InSe (C2/m) | HSE06+D3 | lattice parameter along the a axis: 11.53 Å | unit cell dimension b: 4.075 Å | unit-cell parameter c: 5.101 Å | ρ: 5.705 g cm⁻³ | ⟨dNN⟩: 2.664 Å | β (conventional cell): 109.6 deg [measured: InSe (rhombohedral, R3m): density = 5.59 g/cm³]
SrLaAgS2Se (Cmcm) | AM05 (remark: doubtful: it includes the strain energy of another functional's geometry) | formation enthalpy: -1.64 eV/atom
Co (101̄0)/1L-MoS₂ | r2SCAN+rVV10 with HSE06 band edges (remark: this method failed a lab check: a barrier's change between two contacts, against spectra) | Schottky barrier to the conduction band: 0.706 eV | Schottky barrier to the valence band: 1.372 eV
Sr₂Ir₂Si₂B (C2/m) | DFT (r2SCAN) | average interband ε₂ between 800 and 2500 nm: 15
orthorhombic Gd₂Si₂O₇ (Pnma), at T = 600 K | DFT (r2SCAN) | cubic force at classical thermal amplitudes (% of harmonic): 20 | Γ_4ph as a percentage of Γ_total for heat-carrying phonons: 9 | percentage of lattice thermal conductivity from wave-like tunnelling: 20
SmVO₄ (P2₁/c) | r2SCAN+U | average linear thermal expansion coefficient at 300 K from r2SCAN+U in the full quasi-harmonic approximation: 7.0 10⁻⁶/K | proportion of the positive part of the thermal expansion coefficient α at 300 K cancelled by phonons with Grüneisen parameter γ < 0, from r2SCAN with a Hubbard U correction: 2 % [measured: SmVO4 (I41/amd): linear thermal expansion coefficient = 5.77 10⁻⁶/K (303 to 1173 K, high-temperature powder XRD)]
CsCl-type RuAl, (110) in-plane biaxial strain of +1.5% | vdW-DF3-opt2 | lowest zone-centre optic mode frequency (negative when imaginary): 282.9 cm-1
Zr₂Se₃ (Fddd) | r2SCAN+rVV10 | computed Eg: 0.00 eV
KCuMnS₂ (I4̄m2) | DFT (r2SCAN) | total magnetic moment per atom: 0.00 Bohr magnetons per atom
SrSn (111) deposited on Ba₂HfS₄ (110) | r2SCAN+rVV10 | shortest interatomic distance across the interface: 2.52 Å | interfacial dipole: -0.69 eV
ordered ZrSb₀.₂₅As₀.₂₅P₀.₅ (P6̄m2) | DFT (r2SCAN) | ωp: 2.52 eV | Fermi-surface rms average of vF: 4.48 ×10⁵ m/s | electrical resistivity times electron MFP: 37.7 ×10⁻¹⁶ Ω m² | lowest Drude plasma frequency: 1.83 eV | ħω_p (max): 2.80 eV | ρ × λ (best axis): 31.2 ×10⁻¹⁶ Ω m²
C14 HoMg₂ | DFT (r2SCAN) | shortest Mg–Mg bond length: 2.93 Å | closest Ho–Mg contact distance: 3.51 Å